Computed values

We ran PBEsol on Ag<sub>3</sub>Na<sub>2</sub>FrSb<sub>2</sub> in R-3m, rhombohedral and found that its effective mass of electrons is 0.10 m_0. We ran r2SCAN+D4 on Ca3Al2Si3O12 in Ia-3d and found that its isotropic shear modulus is 110 GPa, its Young's modulus of a randomly oriented polycrystal is 273 GPa, its isotropic transverse contraction ratio is 0.238, its elastic stiffness constant C<sub>11</sub> is 332 GPa, its elastic stiffness constant C<sub>12</sub> is 94.9 GPa and its elastic stiffness constant C<sub>13</sub> is 94.9 GPa. Experimentally, Ca3Al2Si3O12 (Ia-3d) has a shear modulus of 104 GPa (garnet), a Poisson's ratio of 0.24 (grossular), a C11 of 321.7 GPa (grossular, garnet, single crystal, 298 K, 99 mol% grossular) and a C12 of 91 GPa (295 K, Brillouin scattering). When Sc5Zn2Ga5 in Immm is calculated with r2SCAN, the nearest-neighbour bond length d(Zn–Ga) is 2.47 angstrom, the NN Ga–Ga separation is 2.57 angstrom and the nearest-neighbour bond length d(Sc–Ga) is 2.76 angstrom. We ran HSE06 + SOC on p-type conduction in Hg<sub>4</sub>MgSe<sub>5</sub> in I-4m2, tetragonal and found that its highest power factor normalised by the relaxation time at 300 K is 4.8 ×10¹⁰ W/(m K² s), its highest power factor normalised by the relaxation time at 600 K is 14 ×10¹⁰ W/(m K² s) and its highest power factor normalised by the relaxation time at 900 K is 28 ×10¹⁰ W/(m K² s). We ran r2SCAN on ScAgBaSeS<sub>2</sub> in Cmcm, orthorhombic (remark: without LO-TO splitting) and found that its top zone-centre optical mode is 304 1/cm. When Fe replacing Cu (Fe<sub>Cu</sub>) in CuBi<sub>2</sub>KS<sub>4</sub> in Cmc2<sub>1</sub>, orthorhombic (in the growth that favours it most) is calculated with r2SCAN with HSE06 band edges (remark: further charges may be stable), the defect formation energy E^f for a mid-gap Fermi level is 0.61 eV. We ran r2SCAN+rVV10 with HSE06 band edges on Cd(0001) on TiO2(101) (rutile structure) and found that its n-type Schottky barrier is 0.37 eV. We ran r2SCAN on CuAu-ordered InGaP2 in P-4m2 and found that its density is 4.469 g/cm³, its mean NN distance is 2.426 angstrom, its mean interatomic distance between indium and its 4 nearest neighbouring atoms is 2.532 angstrom and its mean interatomic distance between gallium and its 4 nearest neighbouring atoms is 2.390 angstrom. When Mg replacing Zr paired with Ta replacing Zr (Mg<sub>Zr</sub>–Ta<sub>Zr</sub>) in monoclinic zirconia is calculated with r2SCAN (remark: the host may rearrange around Mg_Zr–Ta_Zr(+1)), the association energy for (Mg<sub>Zr</sub>–Ta<sub>Zr</sub>)[+1] formed from Mg<sub>Zr</sub>[0] + Ta<sub>Zr</sub>[+1] (> 0 is attractive) is 0.13 eV. We ran the RPA on the volume (on r2SCAN's orbitals) on pyrochlore yttrium hafnate in Fd-3m, cubic and found that its V<sub>0</sub> (RPA) is 12.91 Å^3/atom. We ran r2SCAN on MoV<sub>2</sub>O<sub>8</sub> in C2/m, monoclinic (remark: In frozen waves, with the same functional and other k-points, the mode nearest to the one at 323i cm⁻¹ lies at 301i, so that frequency is doubtful) and found that its percent change in lattice parameter a per 1% change in volume is 0.29, its percentage b-axis strain at 1% volumetric strain is 0.25 and its percentage change in lattice constant c for a volume change of 1% is 0.46. We ran r2SCAN on a (114)-oriented surface of Zn<sub>2</sub>CuNi<sub>12</sub>V in P4/mmm, tetragonal and found that its surface energy γ is 2.09 J/m². We ran r2SCAN on Sr2IrCuAl4 in Amm2 and found that its formation enthalpy is -0.52 eV atom⁻¹. When AlGa<sub>3</sub>Zn<sub>2</sub> in Cmmm, orthorhombic is calculated with r2SCAN, the 3p orbital population per Al atom (occupied states) is 2.5 and the Al 3p-band center vs. E<sub>F</sub> (occupied states) is -3.82 eV. We ran the study of a magnetic slab (r2SCAN) on Co2HfGe in Fm-3m (face: (1 1 0)) and found that its increase in the most magnetic element's local moment at the surface is -0.15 μB. We ran r2SCAN on NpAuBi<sub>2</sub>O<sub>8</sub> in P-1, triclinic and found that its m*<sub>DOS</sub> (electrons) is 31 m_0, its N<sub>C</sub> (300 K) is 4.4e+21 cm⁻³, its ΔE to next CB is 0.46 eV, its m<sub>h</sub> is 1.6 m_0, its DOS effective mass m*<sub>DOS</sub> (holes) is 2.6 m_0 and its 300 K effective density of valence-band states N<sub>V</sub> is 1.1e+20 cm⁻³. When GaInAg<sub>2</sub>F<sub>6</sub> in C2/m, monoclinic (on the lattice of Ag2AuGaF6) is calculated with r2SCAN (remark: without LO-TO splitting), the top zone-centre optical mode is 535 1/cm. We ran PBE0 on silicon carbide (SiC) in Imm2, orthorhombic and found that its calculated E<sub>g</sub> is 1.90 eV. In experiments on SiC (phase not stated), the band gap is 3.0 eV (indirect, at low temperature). When C<sub>28</sub>H<sub>26</sub>N<sub>4</sub>S<sub>4</sub> in P-1, triclinic (at 1.5 GPa) is calculated with rVV10 (remark: doubtful: the cell isn't fully relaxed), the minimum optical phonon frequency ω<sub>min</sub> at the Γ point (imaginary modes negative) is 41.66 1/cm. When Sr<sub>7</sub>GeN<sub>6</sub> in Pbcn, orthorhombic is calculated with HSE06, the calculated E<sub>g</sub> is 2.15 eV. We ran r2SCAN+rVV10 and r2SCAN on antimony selenide (Sb<sub>2</sub>Se<sub>3</sub>) in C2/m, monoclinic and found that its Fröhlich coupling constant α for electrons is 0.473, its electron polaron binding energy E<sub>p</sub> is 8.6 meV, its electron polaron effective mass is 0.18 m_0 and its ⟨ħω_LO⟩ is 18 meV. We ran r2SCAN + SOC on CrZr<sub>5</sub>Sb<sub>2</sub> in I4/mcm, tetragonal and found that its Cr orbital magnetic moment (spin quantization axis along c) is -0.045 μB and its Cr orbital moment for magnetization along the a axis is -0.036 μB. When Mn3PS8 in R-3m (at 600 K) is calculated with r2SCAN+rVV10, the median speed of heat-carrying phonons along the highest-κ direction is 3.1 km/s and the median τ of heat-carrying phonons along the κ<sub>max</sub> direction is 8.2 ps. When Pb<sub>2</sub>K<sub>2</sub>TeS<sub>2</sub> in C2/m, monoclinic is calculated with r2SCAN+rVV10, the energy above hull (E<sub>hull</sub>) is 134 meV/atom, the cohesive energy (E<sub>coh</sub>) is 3.18 eV atom⁻¹, the density is 4.63 g/cm³ and the E<sub>form</sub> (SOC) is -0.748 eV atom⁻¹.